Simulation summary

| Crystal | Symmetry | Case | lab value | Functional | Remark | Result |
|---|---|---|---|---|---|---|
| Y2Pt3Al | #194 | germanium replacing aluminum, doped with 25% germanium | - | r²SCAN | - | cell parameter a 5.542 Å; unit-cell parameter c 8.325 Å; mean distance between the dopant and its 6 nearest neighbours 2.674 Å; volume change per atom -0.001 % |
| Sb2O5 | #43 | (001)-plane biaxial strain: +1% | unstrained Sb2O5 (C2/c): density 6.7 g/cm³ | r²SCAN | - | cell parameter a 9.116 Å; b 18.44 Å; calculated density 5.300 g/cc; mean distance to the closest neighbouring atom 1.915 Å; d_min(Sb–first shell) 1.907 Å; largest Sb–ligand distance in the first coordination shell 1.980 Å |
| KHClI | #6 | - | - | r²SCAN | - | cell parameter a 4.876 Å; b 4.657 Å; unit-cell parameter c 6.657 Å; calculated density 2.266 g/cc; mean distance to the closest neighbouring atom 2.074 Å; β (conventional cell) 101.1 degrees |
| NaAuBaTeSe | #3 | -1.6% uniaxial deformation along [010] | - | r²SCAN | - | cell parameter a 7.755 Å; b 5.098 Å; unit-cell parameter c 8.650 Å; calculated density 5.689 g/cc; mean distance to the closest neighbouring atom 2.754 Å; d_min(Na–first shell) 3.021 Å |
| Pd | - | - | a = 3.89 Å (fcc, 298 K) | BEEF-vdW | - | cell parameter a 3.987 Å |
| Sr2MnZnO2Se2 | #8 | - | - | r²SCAN | - | cell parameter a 7.004 Å; b 4.048 Å; unit-cell parameter c 11.85 Å; calculated density 4.799 g/cc; mean distance to the closest neighbouring atom 2.189 Å; β (conventional cell) 90.09 degrees |
| Mg2GaPN4 | #31 | (001)-plane biaxial strain: -0.8% | - | r²SCAN | - | cell parameter a 6.095 Å; b 5.588 Å; unit-cell parameter c 5.099 Å; calculated density 3.927 g/cc; mean distance to the closest neighbouring atom 1.776 Å; d_min(N–first shell) 1.641 Å |
| Mg4Zn4S5Te3 | P3m1 | Br substituting for S (site 3 of 5), 1 in 15 | - | r²SCAN | - | cell parameter a 4.146 Å; unit-cell parameter c 27.05 Å; mean distance between the dopant and its 4 nearest neighbours 2.777 Å; volume change per atom 2.232 % |
| K2NiF4-type Sr2CrO4 | - | up-up-down magnetic order | Sr2CrO4 (I4/mmm): a = 3.819, c = 12.505 Å (powder XRD) | PBEsol | - | cell parameter a 3.747 Å; unit-cell parameter c 12.53 Å; calculated density 5.499 g/cc; mean distance to the closest neighbouring atom 2.069 Å |
| marokite (CaMn2O4) | - | - | a = 3.158, b = 9.992, c = 9.674 Å (orthorhombic postspinel, 300 K, Pbcm setting, powder XRD, on the paper's own axes) | RPBE | - | cell parameter a 3.332 Å; b 10.293 Å; unit-cell parameter c 9.775 Å |
| MgIn2Ga9 | #123 | lead replacing indium, 1/8 substitution | - | PBEsol | - | cell parameter a 4.081 Å; unit-cell parameter c 13.94 Å; mean distance between the dopant and its 12 nearest neighbours 3.154 Å; volume change per atom 1.190 % |
| Mn5Si3-type Y5Si3 | - | strontium replacing yttrium (15-fold site), 1/20 substitution | - | r²SCAN | - | cell parameter a 8.473 Å; unit-cell parameter c 6.454 Å; mean distance between the dopant and its 15 nearest neighbours 3.574 Å; volume change per atom 1.333 % |
| cubic BaSnO3 | Pm-3m | - | a = 4.115 Å (cubic perovskite), density 7.23 g/cm³ (calculated from lattice parameter) | r²SCAN | - | cell parameter a 4.131 Å; calculated density 7.160 g/cc; mean distance to the closest neighbouring atom 2.237 Å; average distance between Sn and its 6 nearest neighbours 2.066 Å |
| Sc3GaAl4N8 | #8 | - | - | HSE06 | - | cell parameter a 21.04 Å; b 3.265 Å; unit-cell parameter c 5.753 Å; calculated density 3.709 g/cc; mean distance to the closest neighbouring atom 1.930 Å; β (conventional cell) 105.8 degrees |
| ScSbNi2O6 | #146 | germanium replacing nickel (site 2 of 2), 1/8 substitution | - | r²SCAN | - | cell parameter a 5.214 Å; unit-cell parameter c 14.09 Å; mean distance between the dopant and its 6 nearest neighbours 2.267 Å; volume change per atom 2.177 % |
| LaPdGa2Al4 | #123 | - | - | r²SCAN | doubtful: the k-mesh, or the interpolation on it, may be too coarse | cell parameter a 4.295 Å; unit-cell parameter c 8.186 Å |
| Ru3Ir | #156 | (0001)-plane biaxial strain: -2.4% | - | PBEsol | - | cell parameter a 2.635 Å; unit-cell parameter c 26.00 Å; calculated density 15.78 g/cc; mean distance to the closest neighbouring atom 2.618 Å; d_min(Ru–first shell) 2.594 Å; largest Ru–ligand distance in the first coordination shell 2.686 Å |
| LuSi | Cmcm | - | a = 4.15, c = 3.75 Å (on the paper's own axes) | LAK | - | cell parameter a 4.167 Å; b 10.289 Å; unit-cell parameter c 3.756 Å |
| B20 OsSi | - | - | a = 4.729 Å (cubic) | revPBE+D3 | - | cell parameter a 4.711 Å |
| Y5Ge3 | #193 | scandium replacing yttrium (8-fold site), 1/20 substitution | - | r²SCAN | - | cell parameter a 8.477 Å; unit-cell parameter c 6.401 Å; mean distance between the dopant and its 8 nearest neighbours 3.045 Å; volume change per atom -1.086 % |
| Ni3In | P63/mmc | at 16 GPa | Ni3In (Ni3Sn type, P63/mmc) at ambient pressure: a = 5.32 Å | r²SCAN | - | cell parameter a 5.142 Å; unit-cell parameter c 4.092 Å; calculated density 10.31 g/cc; mean distance to the closest neighbouring atom 2.467 Å; d_min(Ni–first shell) 2.432 Å; largest Ni–ligand distance in the first coordination shell 2.711 Å |
| GdVO4 | I41/amd | Si substituting for O, 4.17% Si | - | PBEsol | - | cell parameter a 7.184 Å; unit-cell parameter c 6.484 Å; mean shortest interatomic distance from the doping site 1.762 Å; volume change per atom 2.873 % |
| NaLiHSiB3O8 | P21/c | - | - | PBE+D3 | - | cell parameter a 6.763 Å; b 13.859 Å; unit-cell parameter c 7.689 Å; angle β between lattice vectors a and c 124.16 degrees |
| Ru2RhAl3 | #123 | - | - | r²SCAN | - | cell parameter a 2.978 Å; unit-cell parameter c 8.952 Å; calculated density 8.071 g/cc; mean distance to the closest neighbouring atom 2.569 Å; minimum atomic pair distance r_min 2.557 Å |